Computed values

We ran r²SCAN on Na3PaHf2Se6 [C2/m] and found that its max. atomic-sphere spin moment m_s is 1.10 μ_B. When Rb2MnSnCl6 [Fm-3m] is calculated with r²SCAN+U+rVV10, the max. atomic-sphere spin moment m_s is 4.44 μ_B. We ran r²SCAN+U on InU3O10 [P-1] and found that its max. atomic-sphere spin moment m_s is 0.86 μ_B. When NbFe2Pt3 [P4/mmm] is calculated with r²SCAN, the max. atomic-sphere spin moment m_s is 3.32 μ_B. When NaTl2UI8 [P2/m] is calculated with r²SCAN+U, the max. atomic-sphere spin moment m_s is 1.67 μ_B. We ran r²SCAN on filled skutterudite CaFe4As12 and found that its max. atomic-sphere spin moment m_s is 0.89 μ_B and its energy of the most stable non-altermagnetic spin configuration with respect to the most stable altermagnetic one is -15 meV per magnetic atom. We ran r²SCAN on Ti4CuAl3 [Pmma] and found that its max. atomic-sphere spin moment m_s is 0.74 μ_B and its energy of the most stable non-altermagnetic spin configuration with respect to the most stable altermagnetic one is -19 meV per magnetic atom. When ZrTi4In [Cmmm] is calculated with r²SCAN, the max. atomic-sphere spin moment m_s is 0.59 μ_B. We ran r²SCAN+rVV10 on Rb2TcBrCl5 [I4mm] and found that its max. atomic-sphere spin moment m_s is 2.07 μ_B. We ran r²SCAN on MgCoGe [P4/nmm] and found that its max. atomic-sphere spin moment m_s is 0.36 μ_B. When MgMnPa2O8 [C2] is calculated with r²SCAN, the max. atomic-sphere spin moment m_s is 2.51 μ_B. We ran r²SCAN on Sr2YOsO6 [P2_1/c] and found that its max. atomic-sphere spin moment m_s is 1.37 μ_B, its average spin splitting in the highest 1 eV of occupied states is 0.010 eV, its mean spin-splitting energy over the first 1 eV of the unoccupied bands is 0.010 eV and its energy of the most stable non-altermagnetic spin configuration with respect to the most stable altermagnetic one is -0.5 meV per magnetic atom. As measured, it has an ordered moment of 1.91 μB (powder, for Os, neutron diffraction). We ran r²SCAN on TiAu2 [I4/mmm] and found that its max. atomic-sphere spin moment m_s is 0.65 μ_B. We ran r²SCAN on AgP2O6 [Cmcm] and found that its max. atomic-sphere spin moment m_s is 0.48 μ_B. When Cu2Fe2Ge4O13 [P2_1/m] is calculated with r²SCAN+U, the max. atomic-sphere spin moment m_s is 4.00 μ_B and the energy of the most stable non-altermagnetic spin configuration with respect to the most stable altermagnetic one is -14 meV per magnetic atom. In experiments on Cu2Fe2Ge4O13 (P21/m), the ordered moment is 3.62 μB (monoclinic, antiferromagnetic state, for Fe, 1.5 K, neutron diffraction). When AgCuF3 [P-1] is calculated with r²SCAN, the max. atomic-sphere spin moment m_s is 0.74 μ_B. When Ca2MnTe3 [Cmcm] is calculated with r²SCAN+rVV10, the max. atomic-sphere spin moment m_s is 4.24 μ_B. When CrSnSe2 [R-3m] is calculated with r²SCAN, the max. atomic-sphere spin moment m_s is 2.78 μ_B. We ran r²SCAN on Cr5Rh6Sn [Immm] and found that its max. atomic-sphere spin moment m_s is 2.92 μ_B. We ran r²SCAN on MoMn4Zn [F-43m] and found that its max. atomic-sphere spin moment m_s is 2.31 μ_B and its energy of the most stable non-altermagnetic spin configuration with respect to the most stable altermagnetic one is -28 meV per magnetic atom. When CuCrHfS4 [Imma] is calculated with r²SCAN, the max. atomic-sphere spin moment m_s is 2.76 μ_B and the energy of the most stable non-altermagnetic spin configuration with respect to the most stable altermagnetic one is -28 meV per magnetic atom. We ran r²SCAN on Hf2TiPd2Cu2As4 [Pm] and found that its max. atomic-sphere spin moment m_s is 0.41 μ_B. We ran r²SCAN on YbNi2Si2 [I4/mmm] and found that its max. atomic-sphere spin moment m_s is 0.32 μ_B. When Mn2ZrWO8 [Cmmm] is calculated with r²SCAN+U, the max. atomic-sphere spin moment m_s is 3.36 μ_B.